Calculated properties

Bi2Nb3Ti3 [R32, #155]; r2SCAN; nearest neighbours (Ti–Nb) 2.66 Å; nearest neighbours (Ti–Bi) 2.95 Å
O8PdRe2 [P-3, #147]; r²SCAN+rVV10; elastic constant (C11) 36.2 GPa; elastic constant (C12) 2.1 GPa; elastic constant (C13) 19.6 GPa; elastic constant (C33) 40.5 GPa; elastic constant (C44) 15.9 GPa; elastic constant (C14) -6.6 GPa
CCsFO3Sr [P-6m2, #187]; HSE06+BSE; binding energy of the lowest direct exciton 1.904 eV; refractive index at 589 nm with excitons 1.690
AgIn4Pd3Sr2 [P-4m2, #115]; r2SCAN; reflectance (450 nm) 56 %; reflectance (550 nm) 73 %; reflectance (633 nm) 72 %; reflectance (650 nm) 73 %
Br4F2K2Nb [C2/m, #12]; r²SCAN+rVV10; electrons per atom (filled shells, K 3p) 6.0; band centre from the valence band top (filled shells, K 3p) -13.57 eV; electrons per atom (filled shells, Nb 4d) 3.0; band centre from the valence band top (filled shells, Nb 4d) -3.88 eV; electrons per atom (filled shells, Br 4p) 5.5; band centre from the valence band top (filled shells, Br 4p) -2.90 eV
Li5TaO5 [C2/m], C on O's site, site 2d at 0 0.5 0.5; r²SCAN with HSE06 band edges (remark: further charges may be stable); transition level above valence band (+4/+2) 2.24 eV; transition level below conduction band (+4/+2) 3.13 eV; transition level above valence band (+2/+1) 2.43 eV; transition level below conduction band (+2/+1) 2.94 eV; transition level above valence band (+1/-1) 2.96 eV; transition level below conduction band (+1/-1) 2.41 eV
AlIn2P3 [I-4m2, #119]; r2SCAN (remark: signs depend on the cell's orientation); piezoelectric stress coefficient (e15) 0.01 C/m²; piezoelectric stress coefficient (e31) 0.03 C/m²
CoPd3 [P4/mmm, #123]; r2SCAN; magnetic moment 0.75 μB per atom; vs experiment: CoPd3 (alloy, Fm-3m): saturation moment per atom = 0.85 μB (magnetic induction)
LiO2Y [P6_3/mmc, #194]; TPSS; electron effective mass 0.51 electron masses
Al3NiRu2 [Cmmm, #65]; r2SCAN; colour CIELAB (L*) 73; colour CIELAB (a*) 4; colour CIELAB (b*) -1; colour CIELAB (C*) 4
CoNb4Si(001) surface [P4/mcc, #124], terminated by half a plane of CoSi, with 4 Nb beneath; r2SCAN; tensile surface stress averaged over directions 2.0 N/m
tetragonal Ge2O7Y2, at 300 K; r2SCAN; frequency below which heat is carried (50%) 62 cm-1; frequency below which heat is carried (90%) 125 cm-1